Pd1 Y1 Zn2 (space group Cmcm, #63) by DFT-r2SCAN => ε″ (interband, 0.5 eV) 80, ε″ (interband, 0.75 eV) 52, ε″ (interband, 1 eV) 42, ε″ (interband, 1.25 eV) 28, ε″ (interband, 1.5 eV) 20, ε″ (interband, 2 eV) 13
TaRu2Al5 (space group I4/mmm) by MACE-MPA-0 (machine-learned potential) => C44 97.94 GPa, Poisson's ratio from the Hill-averaged bulk and shear moduli 0.269, longitudinal sound velocity vl (polycrystalline) 6.095 km/s, S-wave velocity of the polycrystalline material 3.429 km/s, Debye temperature from elastic constants 460.2 K
Al2 Cu2 La3 (space group Immm, #71) by DFT-r2SCAN => plasma frequency 2.65 eV, rms Fermi velocity ⟨v_F²⟩^(1/2) 3.12 ×10⁵ m/s, bulk resistivity × electron mean free path 23.2 ×10⁻¹⁶ Ω m², lowest Drude plasma frequency 2.07 eV, maximum plasma energy ħω_p 2.97 eV, electrical resistivity times electron mean free path (ρ·λ) for transport along the best axis 18.8 ×10⁻¹⁶ Ω m²
YNMO (Y2NiMnO6) (space group P2_1/c, #14), T/K = 600 by r²SCAN+U => phonon frequency below which 50% of the heat is carried 74 1/cm, phonon frequency below which 90% of the heat is carried 226 1/cm
Bi1 Cs2 F6 Tl1 (space group Fm-3m, #225) by DFT-r2SCAN => non-SOC r2SCAN band gap 3.31 eV
GaSb/In0.125Al0.875As0.25Sb0.75 on GaSb(001) by HSE06 with spin–orbit coupling => ΔEv (GaSb relative to In0.125Al0.875As0.25Sb0.75) 0.478 eV, computed energy gap of GaSb 0.589 eV, computed energy gap of In0.125Al0.875As0.25Sb0.75 1.410 eV
orthorhombic zinc germanium nitride (space group Pna2_1, #33), Sm_Zn center by DFT-HSE06 (remark: further charges may be stable; 4f levels left out) => (+/0) CTL above the VBM 3.22 eV, (+/0) CTL below the CBM 0.03 eV
Fe1 O6 Sc1 Te1 (space group P4_2nm, #102) by r²SCAN+U => largest spin magnetic moment in an atom-centered sphere 4.05 μ_B, energy difference E_non-AM − EAM between the most stable non-altermagnetic and altermagnetic orders -8.5 meV per magnetic atom
Au4 Bi4 Si1 Sn1 (space group Pm, #6) by optB88-vdW (remark: doubtful: it includes the strain energy of another functional's geometry) => mixing enthalpy with respect to P21/m Au2SnBi2 and P21/m Au2SiBi2 12.45 meV/atom
Mn7Rh8S (space group Pm-3m) by r²SCAN+rVV10 => ΔHf -0.4 eV atom⁻¹
MgP2 (space group Cmce), electrons by HSE06 with spin–orbit coupling => maximum power factor per unit relaxation time (PF/τ) for Seebeck magnitudes ≥ 100 μV/K at 300 K 1.8 ×10¹⁰ W/(m K² s), maximum power factor per unit relaxation time (PF/τ) for Seebeck magnitudes ≥ 100 μV/K at 600 K 18 ×10¹⁰ W/(m K² s)
B2 Ca1 Pd7 Sr2 (space group R-3m, #166) by DFT-r2SCAN => modulus of rigidity 44.4 GPa, E-modulus 116 GPa, Poisson ratio 0.31, density 7.87 g/cc, bulk modulus (K) 102 GPa, universal anisotropy index A^U 0.55
O6 Pb1 Pt1 W1 (space group P312, #149) by DFT (LDA) => static dielectric constant 26
Au1 Fe1 N1 Ni2 (space group P4/mmm, #123) by r²SCAN with spin–orbit coupling => Au orbital magnetic moment (spin quantization axis along c) 0.037 μ_B
Cd1 Cl8 Mg3 (space group R-3m, #166) by r²SCAN+rVV10 => energy offset between the first and second valence bands 0.00 eV
K1 Sm1 Te2 (space group R-3m, #166) by r²SCAN+rVV10 => single-crystal elastic constant C11 62.5 GPa, single-crystal elastic constant C12 16.3 GPa, single-crystal elastic constant C13 19.6 GPa, single-crystal elastic constant C33 46.6 GPa, single-crystal elastic constant C44 22.6 GPa, single-crystal elastic constant C14 9.5 GPa
Ge3 Sr1 Zn1 (space group I4mm, #107) by DFT-r2SCAN => reflectivity (450 nm) 56 %, reflectivity (550 nm) 53 %, reflectivity (633 nm) 52 %, reflectivity (650 nm) 53 %
PbCl2-type thorium disulfide (space group Pnma, #62) by revTPSS => cell volume per atom 22 Å3/atom [experiment: volume 22.25 Å³/atom (diffraction)]
PdF4 (space group Fdd2), interstitial Pd by DFT-HSE06 (remark: further charges may be stable) => (2+/+) CTL above the VBM 1.26 eV, (2+/+) CTL below the CBM 1.72 eV, (+/0) CTL above the VBM 1.94 eV, (+/0) CTL below the CBM 1.03 eV
brookite (titanium dioxide), V_O center, on the 8c site with fractional coordinates (0.18, 0.51, 0.35) by DD-RSH-CAM (remark: further charges may be stable) => (2+/+) CTL above the VBM 4.66 eV, (2+/+) CTL below the CBM 0.02 eV, (+/0) CTL above the VBM 4.68 eV, (+/0) CTL below the CBM 0.00 eV
Ca1 O5 Ti2 (space group Pmmn, #59), T/K = 600 by DFT-r2SCAN => phonon frequency below which 50% of the heat is carried 111 1/cm, phonon frequency below which 90% of the heat is carried 641 1/cm
Bi2O2(SO4) (space group C2/c) by r²SCAN+rVV10 => cell volume per atom 13 Å3/atom
C13H16Br2Zr (space group P-1, #2) by r²SCAN+rVV10 => mean Bader effective charge QB of Zr 2.08 e, mean Bader effective charge QB of C -0.13 e, mean Bader effective charge QB of H 0.06 e, mean Bader effective charge QB of Br -0.64 e
Al2 H4 O9 Si2 (space group P1, #1) by DFT-HSE06 => computed smallest direct gap 7.17 eV
K2AgAuTe2 (space group P-6m2) by r²SCAN+rVV10 (remark: may be too low, without LO-TO splitting) => max. phonon frequency 171 1/cm
Fe1 I12 La6 Na1 (space group R-3, #148) by r²SCAN+rVV10 => me* (DOS) 15 mₑ, effective density of states in the conduction band at 300 K 1.5e+21 per cm³, spacing of the two lowest conduction bands in the spin channel of the CBM 0.00 eV, valence band DOS mass 12 mₑ, effective density of states in the valence band at 300 K 9.9e+20 per cm³, energy separation to the next valence band of the same spin 0.00 eV
C12H36Br2P4Tc (space group I-42m) by rVV10 => computed E_gap 0.0 eV
Au1 Ge1 La3 Se7 (space group P6_3, #173) by r²SCAN+rVV10 => bandgap pressure coefficient αP -20.9 meV/GPa, computed volume deformation potential of the band gap aV 1.24 eV, computed derivative of the smallest direct gap with respect to ln V 1.30 eV, bulk modulus (K) 59.5 GPa
Ba2 Cr1 H6 (space group Fm-3m, #225) by DFT-r2SCAN => bare intraband plasma frequency ħω_p 2.31 eV, energy of the lowest-lying plasmon 1.35 eV, width of the transparent window on the high-energy side of the plasmon 0.00 eV, absorptance averaged over the solar spectrum in the opaque limit 77 %, fraction of daylight transmitted by a 10-nm-thick film 89 %, mean interband ε″ (800–2500 nm) 4.7
bismuth diselenide (BiSe2) (space group C2/m, #12), isolated sheet, 2-layer slab by HSE06+D3 => cleaving energy 0.4 J/m^2
B2 Gd1 O6 Rb3 (space group P-3m1, #164) by r²SCAN shifted to the HSE06 gap => threshold energy for direct absorption of 1 per micrometer 5.49 eV, computed E_onset − Eg 1.13 eV, threshold energy for direct absorption of 10 per micrometer 6.66 eV, optical absorption coefficient for vertical transitions at a wavelength of 589 nm 0.00 per μm, ideal solar cell efficiency η (thickness L = 0.5 μm, direct absorption) 0.0 %
Ag2 Cs2 Te4 Zr1 (space group C222, #21) by r²SCAN and r²SCAN+rVV10 (remark: signs depend on the cell's orientation) => electronic contribution to the electro-optic coefficient r41 -1.09 pm/V, electronic contribution to the electro-optic coefficient r52 -0.95 pm/V, electronic contribution to the electro-optic coefficient r63 -1.07 pm/V